First-principles data

r²SCAN gives Mg8Rh4BeB23 (Pm) a calculated band gap of 0.00 eV.

HSE predicts that TiP-type ZrAs has a calculated band gap of 0.00 eV. Measurements on it find a band gap of 0 eV (metallic, no gap).

MS0 gives GeSn₆C (R3m) (at a pressure of 8 GPa) a calculated band gap of 0.00 eV.

HSE predicts that K₄I₂O₉ (P6₃/mmc) has a calculated band gap of 4.02 eV.